Simulation summary

tetragonal Al2SiTe (I-42d); r2SCAN+rVV10; V/N: 26 Å^3/atom
SrMgCu2Zn2 (P-3m1); r2SCAN+rVV10; V/N: 19 Å^3/atom
tetragonal TiNi2Al (P4/mmm); HSEsol+SOC; density of states N(E) averaged over approximately EF ± 0.2 eV: 0.559 states/eV per atom; Fermi velocity averaged over the Fermi surface: 4.607 10⁵ m/s
monoclinic SbTeSe3 (P2_1/m); PET-OMat-S (machine-learned potential) (remark: doubtful: it relaxed to a cell whose proportions differ from the given one's by over 8%); V/N: 32 Å^3/atom
monoclinic BaLaAuTe3 (P2_1/m); r2SCAN+rVV10; electron DOS mass mde: 0.56 m_e; effective density of states in the conduction band at 300 K: 1e+19 cm⁻³; energy separation to the next conduction band: 0.37 eV; hole effective mass: 0.70 m_e; hole DOS effective mass: 1.5 m_e; 300 K effective density of valence-band states NV: 4.6e+19 cm⁻³
monoclinic ordered Mg0.8Zn0.2O (C2/m); a hybrid's calculation of manganese's light (HSE06 ΔSCF on r2SCAN+U's structure, scaled to measurement); emission energy Eem of Mn²⁺: 1.642 eV
rhombohedral Sc3ZrIr3 (R-3), ISPIN = 1; r2SCAN; calculated density: 10.91 g cm⁻³; E_coh per atom: 6.49 eV atom⁻¹; N(EF): 0.761 per eV per atom
cubic SrCaAuBi (F-43m); r2SCAN+rVV10; B/G: 2.00; speed of longitudinal sound waves: 3.10 km/s; shear-wave speed cs: 1.70 km/s; average elastic wave velocity vm: 1.89 km/s; TD: 184 K; theoretical minimum κL: 0.38 W/mK